{"formula": "Ca2Al2O5", "sg": "Ima2", "xc": "DFT (r2SCAN)", "vibrational entropy S_vib at T = 50 K [J/(mol K)]": 4.5, "vibrational entropy S_vib at T = 100 K [J/(mol K)]": 25.2, "vibrational entropy S_vib at T = 200 K [J/(mol K)]": 85.5, "vibrational entropy S_vib at T = 298 K [J/(mol K)]": 143.1, "vibrational entropy S_vib at T = 600 K [J/(mol K)]": 273.6, "vibrational entropy S_vib at T = 1000 K [J/(mol K)]": 381.6}
{"formula": "C6Cr23", "sg": "Fm-3m, #225", "xc": "DFT (r2SCAN)", "vibrational entropy S_vib at T = 50 K [J/(mol K)]": 17, "vibrational entropy S_vib at T = 100 K [J/(mol K)]": 113, "vibrational entropy S_vib at T = 200 K [J/(mol K)]": 374, "vibrational entropy S_vib at T = 298 K [J/(mol K)]": 594, "vibrational entropy S_vib at T = 600 K [J/(mol K)]": 1047, "vibrational entropy S_vib at T = 1000 K [J/(mol K)]": 1406, "measured": "standard entropy 610 J/(mol K) (298.15 K)"}
{"formula": "BiInS3", "sg": "P21/m", "xc": "r2SCAN+rVV10", "vibrational entropy S_vib at T = 50 K [J/(mol K)]": 28.0, "vibrational entropy S_vib at T = 100 K [J/(mol K)]": 68.0, "vibrational entropy S_vib at T = 200 K [J/(mol K)]": 134.0, "vibrational entropy S_vib at T = 298 K [J/(mol K)]": 179.0, "vibrational entropy S_vib at T = 600 K [J/(mol K)]": 263.0, "vibrational entropy S_vib at T = 1000 K [J/(mol K)]": 326.0}
{"formula": "O5PW", "sg": "P2_12_12_1, #19", "xc": "r2SCAN+U", "vibrational entropy S_vib at T = 50 K [J/(mol K)]": 8.4, "vibrational entropy S_vib at T = 100 K [J/(mol K)]": 28.7, "vibrational entropy S_vib at T = 200 K [J/(mol K)]": 75.6, "vibrational entropy S_vib at T = 298 K [J/(mol K)]": 116.2, "vibrational entropy S_vib at T = 600 K [J/(mol K)]": 211.4, "vibrational entropy S_vib at T = 1000 K [J/(mol K)]": 292.6}
{"formula": "Cs3InO3", "sg": "P2_1/c, #14", "xc": "r2SCAN+rVV10", "vibrational entropy S_vib at T = 50 K [J/(mol K)]": 52.5, "vibrational entropy S_vib at T = 100 K [J/(mol K)]": 118.3, "vibrational entropy S_vib at T = 200 K [J/(mol K)]": 209.3, "vibrational entropy S_vib at T = 298 K [J/(mol K)]": 269.5, "vibrational entropy S_vib at T = 600 K [J/(mol K)]": 385.0, "vibrational entropy S_vib at T = 1000 K [J/(mol K)]": 473.2}
{"formula": "marcasite-type CoTe2", "xc": "DFT (r2SCAN)", "vibrational entropy S_vib at T = 50 K [J/(mol K)]": 11.7, "vibrational entropy S_vib at T = 100 K [J/(mol K)]": 39.6, "vibrational entropy S_vib at T = 200 K [J/(mol K)]": 82.8, "vibrational entropy S_vib at T = 298 K [J/(mol K)]": 110.7, "vibrational entropy S_vib at T = 600 K [J/(mol K)]": 162.0, "vibrational entropy S_vib at T = 1000 K [J/(mol K)]": 199.8, "measured": "standard entropy 114.5 J/(mol K) (298.15 K, adiabatic-shield calorimetry from 5 K)"}
{"formula": "CmHCl2", "sg": "R3m", "xc": "r2SCAN+rVV10", "vibrational entropy S_vib at T = 50 K [k_B per atom]": 0.41, "vibrational entropy S_vib at T = 100 K [k_B per atom]": 1.18, "vibrational entropy S_vib at T = 200 K [k_B per atom]": 2.43, "vibrational entropy S_vib at T = 298 K [k_B per atom]": 3.30, "vibrational entropy S_vib at T = 600 K [k_B per atom]": 5.02, "vibrational entropy S_vib at T = 1000 K [k_B per atom]": 6.42}
{"formula": "Tb4N2Se3", "sg": "C2/m", "xc": "DFT (r2SCAN)", "vibrational entropy S_vib at T = 50 K [J/(mol K)]": 36.0, "vibrational entropy S_vib at T = 100 K [J/(mol K)]": 108.0, "vibrational entropy S_vib at T = 200 K [J/(mol K)]": 218.7, "vibrational entropy S_vib at T = 298 K [J/(mol K)]": 295.2, "vibrational entropy S_vib at T = 600 K [J/(mol K)]": 442.8, "vibrational entropy S_vib at T = 1000 K [J/(mol K)]": 555.3}
{"formula": "Cs2HfS3", "sg": "Cmcm, #63", "xc": "r2SCAN+rVV10", "vibrational entropy S_vib at T = 50 K [J/(mol K)]": 52.8, "vibrational entropy S_vib at T = 100 K [J/(mol K)]": 112.8, "vibrational entropy S_vib at T = 200 K [J/(mol K)]": 195.0, "vibrational entropy S_vib at T = 298 K [J/(mol K)]": 249.6, "vibrational entropy S_vib at T = 600 K [J/(mol K)]": 350.4, "vibrational entropy S_vib at T = 1000 K [J/(mol K)]": 426.0}
{"formula": "CdHg2S3", "sg": "Cc, #9", "xc": "r2SCAN+rVV10", "vibrational entropy S_vib at T = 50 K [J/(mol K)]": 66.6, "vibrational entropy S_vib at T = 100 K [J/(mol K)]": 120.6, "vibrational entropy S_vib at T = 200 K [J/(mol K)]": 200.4, "vibrational entropy S_vib at T = 298 K [J/(mol K)]": 254.4, "vibrational entropy S_vib at T = 600 K [J/(mol K)]": 355.2, "vibrational entropy S_vib at T = 1000 K [J/(mol K)]": 430.8}
{"formula": "C36 Fe2Sc", "sg": "P6_3/mmc, #194", "xc": "DFT (r2SCAN)", "vibrational entropy S_vib at T = 50 K [J/(mol K)]": 3.3, "vibrational entropy S_vib at T = 100 K [J/(mol K)]": 19.5, "vibrational entropy S_vib at T = 200 K [J/(mol K)]": 55.2, "vibrational entropy S_vib at T = 298 K [J/(mol K)]": 81.6, "vibrational entropy S_vib at T = 600 K [J/(mol K)]": 131.7, "vibrational entropy S_vib at T = 1000 K [J/(mol K)]": 169.5}
{"formula": "SnP2S6", "sg": "R3", "xc": "r2SCAN+rVV10", "vibrational entropy S_vib at T = 50 K [J/(mol K)]": 23.4, "vibrational entropy S_vib at T = 100 K [J/(mol K)]": 73.8, "vibrational entropy S_vib at T = 200 K [J/(mol K)]": 166.5, "vibrational entropy S_vib at T = 298 K [J/(mol K)]": 237.6, "vibrational entropy S_vib at T = 600 K [J/(mol K)]": 379.8, "vibrational entropy S_vib at T = 1000 K [J/(mol K)]": 491.4}
{"formula": "Ba3MoO6", "sg": "R-3, #148", "xc": "DFT (r2SCAN)", "vibrational entropy S_vib at T = 50 K [J/(mol K)]": 31, "vibrational entropy S_vib at T = 100 K [J/(mol K)]": 88, "vibrational entropy S_vib at T = 200 K [J/(mol K)]": 188, "vibrational entropy S_vib at T = 298 K [J/(mol K)]": 266, "vibrational entropy S_vib at T = 600 K [J/(mol K)]": 423, "vibrational entropy S_vib at T = 1000 K [J/(mol K)]": 547}
{"formula": "H2MgO8S2", "sg": "P2_1/c, #14", "xc": "DFT (r2SCAN)", "vibrational entropy S_vib at T = 50 K [J/(mol K)]": 16, "vibrational entropy S_vib at T = 100 K [J/(mol K)]": 55, "vibrational entropy S_vib at T = 200 K [J/(mol K)]": 130, "vibrational entropy S_vib at T = 298 K [J/(mol K)]": 195, "vibrational entropy S_vib at T = 600 K [J/(mol K)]": 350, "vibrational entropy S_vib at T = 1000 K [J/(mol K)]": 489}
{"formula": "C4NbZr3", "sg": "R-3m, #166", "xc": "DFT (r2SCAN)", "vibrational entropy S_vib at T = 50 K [J/(mol K)]": 4.8, "vibrational entropy S_vib at T = 100 K [J/(mol K)]": 27.2, "vibrational entropy S_vib at T = 200 K [J/(mol K)]": 84.8, "vibrational entropy S_vib at T = 298 K [J/(mol K)]": 138.4, "vibrational entropy S_vib at T = 600 K [J/(mol K)]": 256.8, "vibrational entropy S_vib at T = 1000 K [J/(mol K)]": 354.4}
{"formula": "Ag2PbGeS4", "sg": "Ama2", "xc": "DFT (r2SCAN)", "vibrational entropy S_vib at T = 50 K [J/(mol K)]": 72.0, "vibrational entropy S_vib at T = 100 K [J/(mol K)]": 144.8, "vibrational entropy S_vib at T = 200 K [J/(mol K)]": 249.6, "vibrational entropy S_vib at T = 298 K [J/(mol K)]": 321.6, "vibrational entropy S_vib at T = 600 K [J/(mol K)]": 455.2, "vibrational entropy S_vib at T = 1000 K [J/(mol K)]": 556.0}